hafnium tin platinum selenide HfSnPtSe₆ in Cm, on the lattice of TiSnPtSe6 by GW (G0W0 from HSE06) => calculated electronic band gap 1.54 eV
Ti₁₀GeSb₆ in P3̄1m by r2SCAN meta-GGA => calculated electronic band gap 0.00 eV
Rb3VF6 in C2/m by HSE06 hybrid DFT => calculated electronic band gap 3.71 eV
D019 SnNi₃, (101̄0) facet, 13.6 Å film by HSE06 hybrid DFT => calculated electronic band gap 0.00 eV; vs experimental value: bulk SnNi3 (P63/mmc): band gap 0 eV (metallic, no gap)
intermetallic WPd₂Pt₂ in C2/m by r2SCAN meta-GGA => calculated electronic band gap 0.00 eV
thallium barium uranium telluride Tl₃Ba₂UTe₆ in C2/m by HSE06 hybrid DFT => calculated electronic band gap 0.93 eV
barium manganese oxide Ba₂Mn₂O₅ in C2 by HSE06 hybrid DFT => calculated electronic band gap 2.65 eV
Fe2Se3O12 in P21/c by HISS (remark: not the ground state) => calculated electronic band gap 4.91 eV